First-principles data

formula & symmetry & system & functional & remark & result & experiment \\
\hline
Cu3 K1 O4 & #123 & - & r2SCAN+rVV10 & - & density 4.43 g/cm³; energy above competing phases 43 meV/atom; cohesive energy 4.03 eV/atom & - \\
Cd2 Cl1 I3 & #166 & free-standing 2D crystal, 2 layers & PBE+D3(BJ) & - & cleavage energy 0.20 J/m² & - \\
tetragonal holmium pyrogermanate & - & - & r²SCAN & - & density 6.88 g/cm³; energy above competing phases 12 meV/atom & - \\
Ba2 Cl1 H3 & #164 & - & r2SCAN+rVV10 & - & net magnetic moment 0.00 μB per atom & - \\
Be1 F4 Pd1 & #82 & - & HSE & - & calculated band gap 3.67 eV & - \\
zinc blende beryllium telluride & - & - & GGA-PBEsol & - & mean electron effective mass 0.34 electron masses & - \\
As1 In3 Se3 & #160 & - & r²SCAN & - & mean electron effective mass 0.10 electron masses & - \\
Br2 C1 Ta2 & #166 & - & r2SCAN+rVV10 & - & density 10.21 g/cm³; energy above competing phases 246 meV/atom; cohesive energy 6.12 eV/atom; states at Fermi level 0.48 per eV per atom & - \\
F4 K3 Tl1 & #160 & carriers: electrons & PBEsol, with HSE06's band energies & - & electron mobility from full matrix elements, along the best axis 2 cm²/(V s); electron mobility in the basal plane, where the crystal is tetragonal, trigonal or hexagonal 2 cm²/(V s); electron mobility along c, where the crystal is tetragonal, trigonal or hexagonal 2 cm²/(V s); weighted electron mobility, the mobility times the density-of-states mass to the power 3/2 8 cm²/(V s); momentum relaxation time of electrons 3 fs; acoustic phonons' share of the electrons' resistance 0.0 % & - \\
Ge1 La1 Sb1 & #63 & - & r2SCAN+rVV10 & - & density 6.83 g/cm³; energy above competing phases 66 meV/atom; cohesive energy 4.64 eV/atom; states at Fermi level 0.29 per eV per atom & - \\
calcium cyanamide (CaCN$_{2}$) & #58 & - & a learned potential, at 300 K with vibrations, on a structure that the potential relaxed and DFT didn't & - & volume at 300 K with vibrations by a learned potential 13.86 Å³ per atom & CaCN2 (R-3m): volume 14.54 Å³/atom (diffraction) \\
indium monosulfide (InS) & #194 & - & SevenNet-l3i5 (machine-learned potential) & doubtful: it includes the strain energy of another functional's geometry & formation energy -0.53 eV per atom & InS (Pnnm): formation enthalpy -140.6 kJ/mol (298 K) \\